With mTASK, we obtain for a freestanding sheet of MoWS3Se (remark: doubtful) an ionization potential of 5.86 eV.
With r2SCAN, we obtain for the (01-11) face of Y2O2CN2 (P-3m1, trigonal) (O-terminated, with N beneath, from the bulk band edges) a surface ionization energy of 5.86 eV.
Calculations on the (010) face of CdSr2O3 (Immm, orthorhombic) (10.1 Å film) with r2SCAN yield a surface ionization energy of 4.03 eV.
With r2SCAN+rVV10, we obtain for the (010) face of Bi2O2S (Pnnm, orthorhombic) a surface ionization energy of 5.70 eV.
With r2SCAN+rVV10, we obtain for the (110) face of Al3GaSb4 (P-43m, cubic) (Al2Sb2-terminated, with GaAlSb2 beneath, from the bulk band edges) a surface ionization energy of 4.97 eV.
With HSE06, we obtain for the (11-20) face of NiCsI3 (P63/mmc, hexagonal) (terminated by half a layer of CsNiI, with I beneath, from the bulk band edges) a surface ionization energy of 5.63 eV.
With r2SCAN, we obtain for a (11-20)-oriented slab of Ti3MgO6 (about 8 Å thick (on the ordered crystal's own axes), with C for the outermost O) an ionization potential of 5.06 eV.
With HSE06, we obtain for the (001) face of B-Ta2O5 (8.0 Å film) a surface ionization energy of 9.49 eV.
With HSE06, we obtain for the (001) surface of GdAl22O34 (P-1) (ending in GdO2 over 2 Al, from the bulk band edges) a surface ionization energy of 3.24 eV.
Calculations on the (110) surface of V2O3 (Iba2) (ending in O over VO, from the bulk band edges) with r2SCAN+U yield a surface ionization energy of 4.30 eV.
With HSE06, we obtain for the (11-20) surface of Al4SiC4 (P63mc) (ending in Al4SiC4 over Al4SiC4, from the bulk band edges) a surface ionization energy of 5.00 eV.
Calculations on the (11-1) face of MgTeO4 (P2/c, monoclinic) (O-terminated, with O and O beneath, from the bulk band edges) with r2SCAN yield a surface ionization energy of 8.00 eV.
Calculations on the (111) face of galena (PbS) (terminated by half a layer of Pb, with S beneath, from the bulk band edges) with r2SCAN+rVV10 yield a surface ionization energy of 3.85 eV. As measured, PbS (Fm-3m) has a surface ionisation energy of 5 eV (photoemission threshold).
With PBEsol, we obtain for the (10-10) surface of PbSnS2 (P-3m1) (4.7 Å film) a surface ionization energy of 4.83 eV.
Calculations on the (111) face of PdSrO3 (C2221, orthorhombic) (O-terminated, with SrO beneath, from the bulk band edges) with r2SCAN yield a surface ionization energy of 5.13 eV.
Calculations on the (001) face of HgCs3Cl5 (Pnma, orthorhombic) (Cl-terminated, with Cl and 2 Cs beneath, from the bulk band edges) with HSE06 yield a surface ionization energy of 7.68 eV.
Calculations on the (100) face of W3Ba4S7 (Fm-3m, cubic) with r2SCAN yield a surface ionization energy of 2.91 eV.
With r2SCAN, we obtain for the (001) surface of DyCuW2O8 (P-1) (ending in half a plane of Cu over O, from the bulk band edges) (remark: 4f levels left out) a surface ionization energy of 6.15 eV.
Calculations on the (110) face of Hf3GeO8 (P-43m, cubic) (HfGeO4-terminated, with 2 O beneath, from the bulk band edges) with r2SCAN yield a surface ionization energy of 7.06 eV.
With r2SCAN, we obtain for the (001) face of Ga3Ba3N5 (C2/c, monoclinic) (terminated by half a layer of Ba, with N beneath, from the bulk band edges) (remark: The ionisation energy lies outside the usual range, so it may be wrong) a surface ionization energy of 1.62 eV.
Calculations on the (101) face of BiGaNi2Zr2 (I-42d, tetragonal) (Ni-terminated, with ZrBi, Ni and ZrGa beneath, from the bulk band edges) with r2SCAN yield a surface ionization energy of 4.29 eV.
With r2SCAN, we obtain for the (001) face of K2NiF4-type ZrBa2O4 a surface ionization energy of 3.90 eV.
Calculations on the (101) face of GeS (P4/nmm, tetragonal) (S-terminated, with Ge beneath, from the bulk band edges) with r2SCAN+rVV10 yield a surface ionization energy of 4.98 eV. Experiment gives GeS (orthorhombic (GeS-type, Pnma)) a surface ionisation energy of 5.7 eV (photoemission).
With HSE06, we obtain for the (010) surface of γ-SeO2 (Pmc21) (ending in half a plane of O over Se (out of SeO), O (out of SeO), O, half a plane of O and Se, from the bulk band edges) a surface ionization energy of 8.84 eV.
Calculations on the (102) surface of MgGa2SiAs4 (I-42m) with r2SCAN yield a surface ionization energy of 5.32 eV.
With HSE06, we obtain for the (001) face of CrBaF5 (P212121, orthorhombic) (terminated by 2 F, with BaF beneath, from the bulk band edges) a surface ionization energy of 7.24 eV.
With HSE06, we obtain for the (010) surface of Ba2FeO4 (P21/c) (ending in BaO over BaO, from the bulk band edges) a surface ionization energy of 4.57 eV.
Calculations on the (001) face of BiZnSr2P (P21/m, monoclinic) (Sr-terminated, with Bi beneath, from the bulk band edges) with r2SCAN+rVV10 yield a surface ionization energy of 2.33 eV.
Calculations on a (110)-oriented slab of AgBr (about 14 Å thick, with Na for the outermost Ag) with revTPSS yield an ionization potential of 4.46 eV.
Calculations on the (010) face of CaZnFeAs2O10 (P-1, triclinic) (O-terminated, with Fe (out of CaFe) and O beneath, from the bulk band edges) with r2SCAN+U yield a surface ionization energy of 7.46 eV.
With HSE06, we obtain for the (103) surface of Ag3InAl2Se6 (I-4) (ending in 3 Se over In2Al, from the bulk band edges) a surface ionization energy of 6.29 eV.
Calculations on the (210) face of Ca3AsN (Pm-3m, cubic) (terminated by half a layer of CaAs, with Ca2N beneath, from the bulk band edges) with r2SCAN yield a surface ionization energy of 2.81 eV.